Computed values

According to DFT-r2SCAN, AgZnAl₂ [R-3m, no. 166] has a states at the Fermi level of 0.26 per eV per atom.
At the r²SCAN+U+rVV10 level, SnV₂O₅ [P6₃/mmc, no. 194] (remark: the magnetic order is undecided) shows a magnetic moment of 0.50 μB per atom.
According to r²SCAN+SOC, Cu₂HgSiTeS₃ [Cm, no. 8] (remark: The undoped crystal's own electrons and holes change the coefficient by 10 μV/K or more up to 10¹⁸ per cm³ at 600 K and up to 10¹⁹ at 900 K, and the second set's often at heavier doping and lower temperature too. Those values, of which some even have their sign reversed, hang on the gap, and on giving electrons and holes the same relaxation time. r2SCAN usually makes a gap too narrow. HSE06 gives these bands a gap of 1.21 eV) has a undoped carriers of each sign (300 K) of 6.5e+14 per cm³, a undoped carriers of each sign (600 K) of 3.8e+17 per cm³ and a undoped carriers of each sign (900 K) of 4.5e+18 per cm³.
According to HSE06+SOC, holes in ZnAl₂Se₃S [P1, no. 1] has a Seebeck coefficient at 300 K (doping 1e+18 per cm³) of 601 μV/K, a Seebeck coefficient at 300 K (doping 1e+19 per cm³) of 407 μV/K, a Seebeck coefficient at 300 K (doping 1e+20 per cm³) of 239 μV/K and a Seebeck coefficient at 300 K (doping 1e+21 per cm³) of 103 μV/K.
According to r²SCAN+U, CuMgCoO₄ [Imma, no. 74] (at 600 kelvin) has a cubic forces at classical thermal displacements percent of harmonic of 22, a four phonon percent of heat carrying phonons scattering of 5 and a tunnelling percent of conductivity of 3.
At the mBEEF level, A15 W shows a density of states within about 0.2 eV of the Fermi level of 0.294 states/eV per atom.
According to DFT-r2SCAN, PbVSbO₆ [P312, no. 149] has an electron density of states mass of 2.9 m_e, an effective density of conduction states at 300 K of 1.2e+20 per cm³, a distance to the next conduction band of 0.51 eV, a hole mass of 0.70 m_e, a hole density of states mass of 0.70 m_e and an effective density of valence states at 300 K of 1.5e+19 per cm³.
According to DFT-r2SCAN, Ca₂GeB₂O₇ [P-42₁m, no. 113] has a shear modulus of 83.9 GPa, a Young's modulus of 211 GPa, a Poisson ratio of 0.26, a density of 3.76 g/cm³, a hydrostatic bulk modulus of 143 GPa and a universal anisotropy index of 0.13.
According to r²SCAN+rVV10, KAu₂PuBr₈ [P-1, no. 2] has a sizes of spin moments (with spin-orbit coupling, Pu) of 3.82 μB.
According to DFT-r2SCAN, Ag2Cu3 [C2/m] has a volume of 13.9 Å³ per atom.
At the DFT-r2SCAN level, Ba2CaZn3 [Cmmm] shows a formation energy of -0.16 eV per atom.
At the DFT-r2SCAN level, BaMg₂(PO₄)₂ [R-3, no. 148] shows a gap slope with pressure of 74.3 meV/GPa, a calculated gap slope with log volume of -4.86 eV, a calculated least direct gap slope with log volume of -4.86 eV and a hydrostatic bulk modulus of 65.4 GPa.
At the DFT-r2SCAN level, La₄AuC [C2/c, no. 15] shows a plasma frequency of 2.05 eV, a rms Fermi velocity of 2.16 ×10⁵ m/s, a resistivity times mean free path of 27.2 ×10⁻¹⁶ Ω m², a lowest plasma frequency of 1.90 eV, a highest plasma frequency of 2.15 eV and a resistivity times mean free path along best axis of 25.0 ×10⁻¹⁶ Ω m².
According to r²SCAN+rVV10, C14H28CoN2O16P4 [P-1] has an elastic constant (C11) of 47.9 GPa, an elastic constant (C12) of 18.0 GPa, an elastic constant (C13) of 10.0 GPa, an elastic constant (C22) of 42.2 GPa, an elastic constant (C23) of 6.7 GPa and an elastic constant (C33) of 38.2 GPa.
According to DFT-r2SCAN, Sr₃Sc₂O₆ [I4/mmm, no. 139] has a magnetic moment of 0.00 μB per atom.
In experiments on PbTe (Fm-3m), the band gap is 0.32 eV (rock salt, 300 K, earlier experiment). At the DFT-HSE06 level, rock-salt PbTe [Fm-3m] shows a calculated band gap of 1.19 eV.